crystal; space group; theory; remark; result; lab value
Ti2NbAl9; P-3m1; PET-OMAD-S (machine-learned potential); -; "mean linear expansion coefficient α at room temperature 12.59 ppm/°C; average Grüneisen parameter at room temperature 1.637; Cp at room temperature 272.8 J/(mol K); entropy at 298.15 K 298.2 J/(mol K)"; -
beta-MoNi₄; -; DFT-PBEsol; -; "mean linear expansion coefficient α at room temperature 8.909 ppm/°C; average Grüneisen parameter at room temperature 1.923; Cp at room temperature 120.00 J/(mol K); entropy at 298.15 K 139.50 J/(mol K)"; -
ordered Mg₀.₅Cd₀.₅Se; Cm, No. 8; PET-OMAD-S (machine-learned potential); -; "mean linear expansion coefficient α at room temperature 2.781 ppm/°C; average Grüneisen parameter at room temperature 0.275; Cp at room temperature 47.22 J/(mol K); entropy at 298.15 K 78.74 J/(mol K)"; -
ZrS₂; Fd3̄m, No. 227; DFT (LDA); -; "mean linear expansion coefficient α at room temperature 9.848 ppm/°C; average Grüneisen parameter at room temperature 0.776; Cp at room temperature 67.95 J/(mol K); entropy at 298.15 K 84.27 J/(mol K)"; ZrS2 (P-3m1): linear thermal expansion coefficient = 11.7 10⁻⁶/K (300 to 1273 K), heat capacity = 68.8 J/(mol K) (298 K), standard entropy = 18.7 cal/(mol K) (298 K)
zinc-blende CuBr; -; DFT-PBEsol; -; "mean linear expansion coefficient α at room temperature 10.19 ppm/°C; average Grüneisen parameter at room temperature 0.918; Cp at room temperature 48.74 J/(mol K); entropy at 298.15 K 88.28 J/(mol K)"; linear thermal expansion coefficient = 15.4 10⁻⁶/K (300 K), heat capacity = 54.72 J/(mol K) (298 K), standard entropy = 96.1 J/(mol K) (cubic, 298 K)
CuGaTeSe; Cc, No. 9; DFT (r2SCAN); -; "mean linear expansion coefficient α at room temperature 9.484 ppm/°C; average Grüneisen parameter at room temperature 1.077; Cp at room temperature 96.20 J/(mol K); entropy at 298.15 K 152.80 J/(mol K)"; -
fluorite-type CoSi₂; -; DFT-PBEsol; -; "mean linear expansion coefficient α at room temperature 8.071 ppm/°C; average Grüneisen parameter at room temperature 1.676; Cp at room temperature 64.62 J/(mol K); entropy at 298.15 K 60.75 J/(mol K)"; linear thermal expansion coefficient = 10.14 10⁻⁶/K, heat capacity = 65.47 J/(mol K) (298.15 K), standard entropy = 15.3 cal/(mol K) (CaF2 type, 298 K)
CaF2; Fm-3m; PET-OMAD-S (machine-learned potential); -; "mean linear expansion coefficient α at room temperature 19.09 ppm/°C; average Grüneisen parameter at room temperature 1.744; Cp at room temperature 67.77 J/(mol K); entropy at 298.15 K 69.03 J/(mol K)"; linear thermal expansion coefficient = 18.85 10⁻⁶/K (fluorite), Grüneisen parameter = 1.83 (298 K), heat capacity = 68.7 J/(mol K), standard entropy = 68.95 J/(mol K) (fluorite, 298 K)
SrMg₅N₂Sb₂; I4/mmm, No. 139; DFT-PBEsol; -; "mean linear expansion coefficient α at room temperature 14.80 ppm/°C; average Grüneisen parameter at room temperature 1.643; Cp at room temperature 227.1 J/(mol K); entropy at 298.15 K 280.4 J/(mol K)"; -
AgAu₃In₈; Pm3̄m, No. 221; DFT-PBEsol; -; "mean linear expansion coefficient α at room temperature 19.34 ppm/°C; average Grüneisen parameter at room temperature 2.140; Cp at room temperature 307.6 J/(mol K); entropy at 298.15 K 561.6 J/(mol K)"; -
β-La; -; DFT-PBEsol; -; "mean linear expansion coefficient α at room temperature 2.098 ppm/°C; average Grüneisen parameter at room temperature 0.134; Cp at room temperature 25.96 J/(mol K); entropy at 298.15 K 58.96 J/(mol K)"; "La (Mg type): standard entropy = 13.6 cal/(mol K) (298 K); La (P63/mmc): Grüneisen parameter = 1 (approximate); La (double hcp, P63/mmc): linear thermal expansion coefficient = 5.2 10⁻⁶/K (polycrystal, 293 K); La (hexagonal, P63/mmc): heat capacity = 26.4 J/(mol K) (293 K)"
Si2SO3; C2; PET-OMAD-S (machine-learned potential); -; "mean linear expansion coefficient α at room temperature 9.069 ppm/°C; average Grüneisen parameter at room temperature 0.415; Cp at room temperature 99.12 J/(mol K); entropy at 298.15 K 101.46 J/(mol K)"; -
CuAgAl₂Te₄; I4̄, No. 82; PET-OMAD-S (machine-learned potential); -; "mean linear expansion coefficient α at room temperature 6.758 ppm/°C; average Grüneisen parameter at room temperature 0.763; Cp at room temperature 189.20 J/(mol K); entropy at 298.15 K 320.56 J/(mol K)"; -
YTlS₂; C2/m, No. 12; PET-OMAD-S (machine-learned potential); -; "mean linear expansion coefficient α at room temperature 21.56 ppm/°C; average Grüneisen parameter at room temperature 2.062; Cp at room temperature 98.36 J/(mol K); entropy at 298.15 K 158.52 J/(mol K)"; -
fcc Rh; -; PET-OMAD-S (machine-learned potential); -; "mean linear expansion coefficient α at room temperature 8.422 ppm/°C; average Grüneisen parameter at room temperature 2.409; Cp at room temperature 23.83 J/(mol K); entropy at 298.15 K 29.74 J/(mol K)"; linear thermal expansion coefficient = 8 10⁻⁶/K (273 to 373 K), Grüneisen parameter = 2.26, heat capacity = 25 J/(mol K) (at STP), standard entropy = 31.5 J/(mol K) (298.15 K, evaluated compilation)
Sr₂GaNbO₆; I4/m, No. 87; DFT-PBEsol; doubtful: the cell is unstable against strain in DFT; "mean linear expansion coefficient α at room temperature 9.993 ppm/°C; average Grüneisen parameter at room temperature 1.867; Cp at room temperature 204.9 J/(mol K); entropy at 298.15 K 221.6 J/(mol K)"; -
ordered MgSn₀.₅Si₀.₅O₃; R3, No. 146; PET-OMAD-S (machine-learned potential); -; "mean linear expansion coefficient α at room temperature 8.774 ppm/°C; in-plane (⊥ c) coefficient of linear thermal expansion at room temperature 4.334 ppm/°C; c-axis coefficient of thermal expansion (CTE) at room temperature 17.66 ppm/°C; average Grüneisen parameter at room temperature 1.429; Cp at room temperature 89.25 J/(mol K); entropy at 298.15 K 70.45 J/(mol K)"; -
Cs2SiH6; Fm-3m; PET-OMAD-S (machine-learned potential); doubtful; "mean linear expansion coefficient α at room temperature 40.98 ppm/°C; average Grüneisen parameter at room temperature 1.621; Cp at room temperature 116.28 J/(mol K); entropy at 298.15 K 162.63 J/(mol K)"; -
rock-salt ScP; Fm-3m; PET-OMAD-S (machine-learned potential); -; "mean linear expansion coefficient α at room temperature 11.42 ppm/°C; average Grüneisen parameter at room temperature 1.674; Cp at room temperature 44.84 J/(mol K); entropy at 298.15 K 46.86 J/(mol K)"; -
AlB₂; P6/mmm, No. 191; DFT (r2SCAN); -; "mean linear expansion coefficient α at room temperature 9.483 ppm/°C; average Grüneisen parameter at room temperature 1.734; Cp at room temperature 48.09 J/(mol K); entropy at 298.15 K 35.19 J/(mol K)"; heat capacity = 43.64 J/(mol K) (AlB2 type), standard entropy = 34.73 J/(mol K) (298.15 K)
B2 PdAl; Pm3̄m, No. 221; DFT-PBEsol; -; "mean linear expansion coefficient α at room temperature 13.24 ppm/°C; average Grüneisen parameter at room temperature 2.480; Cp at room temperature 48.02 J/(mol K); entropy at 298.15 K 65.60 J/(mol K)"; -
TaNbAs2; Pc; DFT-PBEsol; -; "mean linear expansion coefficient α at room temperature 6.062 ppm/°C; average Grüneisen parameter at room temperature 1.480; Cp at room temperature 92.64 J/(mol K); entropy at 298.15 K 114.68 J/(mol K)"; -
ordered MgSn₀.₅Ge₀.₅O₃; R3, No. 146; DFT (r2SCAN); -; "mean linear expansion coefficient α at room temperature 7.177 ppm/°C; average Grüneisen parameter at room temperature 1.275; Cp at room temperature 91.00 J/(mol K); entropy at 298.15 K 73.95 J/(mol K)"; -
ordered PbSe₀.₂₅S₀.₇₅; Pm3̄m, No. 221; DFT-PBEsol; -; "mean linear expansion coefficient α at room temperature 23.13 ppm/°C; average Grüneisen parameter at room temperature 2.623; Cp at room temperature 51.26 J/(mol K); entropy at 298.15 K 93.94 J/(mol K)"; -
ordered Hf₀.₂₅Zr₀.₇₅H₂; I4/mmm, No. 139; PET-OMAD-S (machine-learned potential); -; "mean linear expansion coefficient α at room temperature 10.55 ppm/°C; average Grüneisen parameter at room temperature 2.279; Cp at room temperature 30.69 J/(mol K); entropy at 298.15 K 36.75 J/(mol K)"; -
RuIrGa₂; P4/mmm, No. 123; DFT-PBEsol; -; "mean linear expansion coefficient α at room temperature 9.944 ppm/°C; average Grüneisen parameter at room temperature 2.441; Cp at room temperature 97.36 J/(mol K); entropy at 298.15 K 133.20 J/(mol K)"; -
PdAl2; P-62m; DFT-PBEsol; -; "mean linear expansion coefficient α at room temperature 15.24 ppm/°C; average Grüneisen parameter at room temperature 2.240; Cp at room temperature 71.31 J/(mol K); entropy at 298.15 K 88.74 J/(mol K); lowest optical-branch frequency at the BZ center (negative for an imaginary mode) 34.38 cm-1"; -
BN; F4̄3m, No. 216; DFT (r2SCAN); -; "mean linear expansion coefficient α at room temperature 1.653 ppm/°C; average Grüneisen parameter at room temperature 0.866; Cp at room temperature 15.958 J/(mol K); entropy at 298.15 K 6.390 J/(mol K)"; "linear thermal expansion coefficient = 4.6 10⁻⁶/K (cubic, ceramic, 298 to 1273 K), heat capacity = 16.03 J/(mol K) (c-BN (zincblende), 300 K); BN (phase not stated): standard entropy = 14.81 J/(mol K) (298.15 K)"
chalcopyrite MgGeP₂; -; DFT (r2SCAN); -; "mean linear expansion coefficient α at room temperature 4.078 ppm/°C; average Grüneisen parameter at room temperature 0.535; Cp at room temperature 86.80 J/(mol K); entropy at 298.15 K 100.52 J/(mol K)"; -
Ti₂NbIr₉; P3̄m1, No. 164; DFT (r2SCAN); -; "mean linear expansion coefficient α at room temperature 6.434 ppm/°C; average Grüneisen parameter at room temperature 2.311; Cp at room temperature 291.7 J/(mol K); entropy at 298.15 K 396.4 J/(mol K)"; -
ordered Mo₀.₅W₀.₅Ni₄; P4/m, No. 83; DFT-PBEsol; -; "mean linear expansion coefficient α at room temperature 8.668 ppm/°C; average Grüneisen parameter at room temperature 1.920; Cp at room temperature 119.95 J/(mol K); entropy at 298.15 K 141.50 J/(mol K)"; -
ZnAl₂Se₄; I4̄, No. 82; DFT-PBEsol; -; "mean linear expansion coefficient α at room temperature 7.625 ppm/°C; average Grüneisen parameter at room temperature 0.608; Cp at room temperature 160.37 J/(mol K); entropy at 298.15 K 231.21 J/(mol K)"; -